SrGa5 in I4/mmm
functional: DFT (r2SCAN)
E above hull: 24 meV per atom
cohesive energy of the solid: 3.04 eV atom⁻¹
density of states at the Fermi energy: 0.27 per eV per atom
γ_band: 3.78 mJ/(mol K²)
mass per unit volume: 5.75 g/cm³

orthorhombic YZr₂Pb in Cmcm
functional: DFT (r2SCAN)
E above hull: 0.0 meV per atom
cohesive energy of the solid: 5.03 eV atom⁻¹
density of states at the Fermi energy: 0.45 per eV per atom
γ_band: 4.20 mJ/(mol K²)
mass per unit volume: 7.57 g/cm³
spin-orbit-corrected formation energy per atom: -0.460 eV atom⁻¹

monoclinic Ag₅Sn₂ in C2/c
functional: DFT (r2SCAN)
E above hull: 62 meV per atom
cohesive energy of the solid: 2.92 eV atom⁻¹
density of states at the Fermi energy: 0.28 per eV per atom
γ_band: 4.69 mJ/(mol K²)
mass per unit volume: 9.52 g/cm³
spin-orbit-corrected formation energy per atom: 0.065 eV atom⁻¹

orthorhombic Pd₂Ag₃Au in Cmmm
functional: DFT (r2SCAN)
E above hull: 5 meV per atom
cohesive energy of the solid: 3.47 eV atom⁻¹
density of states at the Fermi energy: 0.30 per eV per atom
γ_band: 4.26 mJ/(mol K²)
mass per unit volume: 12.35 g/cm³
spin-orbit-corrected formation energy per atom: -0.100 eV atom⁻¹

tetragonal LuScCu₄O₈ in I4̄
functional: PBEsol+DMFT
Sommerfeld coefficient γ: 46.86 mJ/(mol K²)

Ba2Mo2NO5 in P4/mmm
functional: PBEsol+DMFT
Sommerfeld coefficient γ: 9.61 mJ/(mol K²)

hexagonal MoP (molybdenum phosphide) in P6̄m2
functional: PBEsol+DMFT
Sommerfeld coefficient γ: 2.000 mJ/(mol K²)
experiment: Sommerfeld coefficient = 2.38 mJ/(mol K²) (from the heat capacity, on a single crystal)

monoclinic Ti₂Pd₄Au₃ in C2/m
functional: DFT (r2SCAN)
E above hull: 0.0 meV per atom
cohesive energy of the solid: 4.52 eV atom⁻¹
density of states at the Fermi energy: 0.53 per eV per atom
γ_band: 11.25 mJ/(mol K²)
mass per unit volume: 13.1 g/cm³
spin-orbit-corrected formation energy per atom: -0.536 eV atom⁻¹

tetragonal Ag₂GaSnS₄ in I4̄
functional: DFT (r2SCAN)
E above hull: 95 meV per atom
cohesive energy of the solid: 3.36 eV atom⁻¹
density of states at the Fermi energy: 0.24 per eV per atom
γ_band: 4.56 mJ/(mol K²)
mass per unit volume: 4.61 g/cm³
spin-orbit-corrected formation energy per atom: -0.402 eV atom⁻¹

La5Co2Zn2 in Cmce
functional: DFT (r2SCAN)
E above hull: 128 meV per atom
cohesive energy of the solid: 3.62 eV atom⁻¹
density of states at the Fermi energy: 0.69 per eV per atom
γ_band: 14.58 mJ/(mol K²)
mass per unit volume: 6.69 g/cm³

MnSi6 in Cmcm, on the lattice of MnAl6
functional: PBEsol+DMFT
Sommerfeld coefficient γ: 16.009 mJ/(mol K²)

tetragonal LiScPd₂ in P4/mmm
functional: DFT (r2SCAN)
E above hull: 0.0 meV per atom
cohesive energy of the solid: 4.20 eV atom⁻¹
density of states at the Fermi energy: 0.33 per eV per atom
γ_band: 3.12 mJ/(mol K²)
mass per unit volume: 7.05 g/cm³

ZrTiAs2 in P63mc
functional: PBEsol+DMFT at 600 K with a fixed double counting
magnetic-ion share of the DMFT DOS at the gap edge where that share is smaller (0 if gapless or if a wide band sets the gap): 0.00 %
electronic heat capacity coefficient by DMFT: 4.4 mJ/(mol K²)

orthorhombic CaPdCu₂Si in Imm2
functional: DFT (r2SCAN)
E above hull: 96 meV per atom
cohesive energy of the solid: 4.13 eV atom⁻¹
density of states at the Fermi energy: 0.40 per eV per atom
γ_band: 4.75 mJ/(mol K²)
mass per unit volume: 6.02 g/cm³

Ni3In with Pt on 7 of 18 Ni sites
functional: DFT (r2SCAN)
volumetric change from elements to compound: -10.3 %
enthalpy of formation: -0.243 eV/atom
energy relative to competing phases: 0.076 eV/atom

TlZn(SO4)Cl in P21/c
functional: DFT (r2SCAN)
CV,m at 50 K: 61.6 J/(mol K)
CV,m at 100 K: 92.8 J/(mol K)
CV,m at 200 K: 126.4 J/(mol K)
CV,m at 298 K: 147.2 J/(mol K)
CV,m at 600 K: 178.4 J/(mol K)
CV,m at 1000 K: 190.4 J/(mol K)

triclinic K₂MgMo₂O₈·2H₂O in P1̄
functional: DFT (r2SCAN)
CV,m at 50 K: 68 J/(mol K)
CV,m at 100 K: 158 J/(mol K)
CV,m at 200 K: 258 J/(mol K)
CV,m at 298 K: 314 J/(mol K)
CV,m at 600 K: 391 J/(mol K)
CV,m at 1000 K: 426 J/(mol K)

triclinic BaAg₂SiSeS₃ in P1
functional: DFT (r2SCAN)
CV,m at 50 K: 79.2 J/(mol K)
CV,m at 100 K: 126.4 J/(mol K)
CV,m at 200 K: 167.2 J/(mol K)
CV,m at 298 K: 182.4 J/(mol K)
CV,m at 600 K: 194.4 J/(mol K)
CV,m at 1000 K: 197.6 J/(mol K)

Fe2Ga9 in P21/c
functional: DFT (r2SCAN)
E above hull: 72 meV per atom
cohesive energy of the solid: 3.17 eV atom⁻¹
density of states at the Fermi energy: 0.29 per eV per atom
γ_band: 7.6 mJ/(mol K²)
mass per unit volume: 7.09 g/cm³

VNiAl in Cmcm
functional: DFT (r2SCAN)
E above hull: 29 meV per atom
cohesive energy of the solid: 4.75 eV atom⁻¹
density of states at the Fermi energy: 0.85 per eV per atom
γ_band: 6.03 mJ/(mol K²)
mass per unit volume: 6.07 g/cm³

MnFeSn4 in I422
functional: DFT (r2SCAN)
E above hull: 88 meV per atom
cohesive energy of the solid: 3.42 eV atom⁻¹
density of states at the Fermi energy: 0.46 per eV per atom
γ_band: 6.54 mJ/(mol K²)
mass per unit volume: 8.10 g/cm³
spin-orbit-corrected formation energy per atom: 0.074 eV atom⁻¹

BaCaPdSi3 in Fmmm
functional: DFT (r2SCAN)
E above hull: 40 meV per atom
cohesive energy of the solid: 4.35 eV atom⁻¹
density of states at the Fermi energy: 0.39 per eV per atom
γ_band: 5.46 mJ/(mol K²)
mass per unit volume: 4.32 g/cm³

monoclinic LaPd₃Sb₂ in C2/m
functional: DFT (r2SCAN)
E above hull: 0.0 meV per atom
cohesive energy of the solid: 4.44 eV atom⁻¹
density of states at the Fermi energy: 0.39 per eV per atom
γ_band: 5.46 mJ/(mol K²)
mass per unit volume: 9.12 g/cm³
spin-orbit-corrected formation energy per atom: -0.876 eV atom⁻¹

orthorhombic La₃Cu in Cmcm
functional: DFT (r2SCAN)
E above hull: 17 meV per atom
cohesive energy of the solid: 3.99 eV atom⁻¹
density of states at the Fermi energy: 1.00 per eV per atom
γ_band: 9.44 mJ/(mol K²)
mass per unit volume: 6.52 g/cm³